DFT results

When Pb4Al2O7 (P-3m1, no. 164) is calculated with r²SCAN, the density-of-states mass of the electrons is 0.77 mₑ, the electron mass in the lightest direction is 0.47 mₑ, the electron mass in the heaviest direction is 0.53 mₑ, the electrons' distance to the next band at their edge is 1.79 eV, the density-of-states mass of the holes is 2.15 mₑ and the hole mass in the lightest direction is 0.46 mₑ. We ran GGA-PBEsol on VWP2 (P63/mmc, no. 194) and found that its net moment is 0.0 μB/atom. When Ba2CdAs2 (Cmc21) is calculated with r2SCAN+rVV10, the density-of-states mass of the electrons is 0.18 mₑ, the electron mass in the lightest direction is 0.16 mₑ, the electron mass in the heaviest direction is 0.24 mₑ, the electrons' distance to the next band at their edge is 0.89 eV, the density-of-states mass of the holes is 0.54 mₑ and the hole mass in the lightest direction is 0.24 mₑ. When cubic ZnS is calculated with GGA-PBEsol, the shear modulus (Hill average) is 34.95 GPa, the Young's modulus (Hill average) is 91.39 GPa, the elastic constant C11 is 107.2 GPa, the elastic constant C12 is 64.95 GPa and the elastic constant C44 is 48.99 GPa. Measurements on ZnS (F-43m) find a shear modulus of 33 GPa (cubic, polycrystal, 293 K), a Young's modulus of 74.5 GPa (Cleartran grade), a C11 of 104.6 GPa (zincblende, 300 K), a C12 of 62.7 GPa (zinc blende) and a C44 of 43.6 GPa (cubic, single crystal). When LuYO3 (Cm) (compare: mixture) is calculated with LDA against the same mixture, the energy in LDA above the mixture of its competing phases is 18 meV per atom. We ran GGA-PBE on B20 CoSi (P213, no. 198) and found that its lowest optical phonon at the zone centre (negative if imaginary) is 187.5 cm⁻¹. When CaNiIr4 (P-6m2, no. 187) is calculated with r²SCAN, the energy of formation is -0.2 eV/atom. We ran r2SCAN fit to orders on K8Ni2Mo3O16 (C2) (transition: Curie) and found that its mean-field Curie temperature by the fit to orders is 104 K, its Curie-Weiss temperature by the fit to orders is 104 K and its magnon bandwidth by the fit to orders is 127 meV. When TiTaVC3 (I4mm) is calculated with GGA-PBEsol, the lowest optical phonon at the zone centre (negative if imaginary) is 180.4 cm⁻¹. When zinc-blende CdTe (F-43m) (-1% biaxial strain in the (001) plane) is calculated with PET-MAD-S 1.6 (machine-learned potential) (remark: without LO-TO splitting), the top optical phonon is 138 cm-1. When unstrained CdTe (F-43m) is measured, the highest zone-centre phonon is 141 cm⁻¹ (Raman scattering). When ordered Hf0.5Zr0.5F4 (P-4, no. 81) is calculated with HSE, the calculated band gap is 7.5 eV. We ran GGA-PBE on Ge at the Bi position in Sr4Bi3 (I-43d, no. 220) (Ge doping level: 8.33%) (remark: doubtful) and found that its density of states within about 0.4 eV of the Fermi level is 0.578 states/eV per atom. When Li2PdCl6 (P-31m, no. 162) is calculated with DD-r2SCANH with spin-orbit coupling, the calculated band gap is 2.2 eV. We ran GGA-PBEsol on La2CI (P63/mmc, no. 194) and found that its phonon-limited resistivity at 300 K along the best direction is 35.75 μΩ cm, its ratio of the highest to the lowest resistivity by direction is 24.57, its phonon-limited resistivity at 77 K by Ziman's formula is 8.37 μΩ cm, its rise of the phonon-limited resistivity with temperature at 300 K is 0.37 % per K, its Drude lifetime of the electrons at 300 K is 11.0 fs and its plasma energy in PBEsol is 2.91 eV. We ran r²SCAN on L12 Fe3Ni and found that its largest atomic moment is 2.94 μB, its magnetisation is 2.29 T, its size of the spin polarisation at Fermi level is 74 % and its lead of parallel spins over the best other order is 110 meV per magnetic atom. We ran r²SCAN on Pb3Ga5 (C222) and found that its volume is 24 Å³/atom.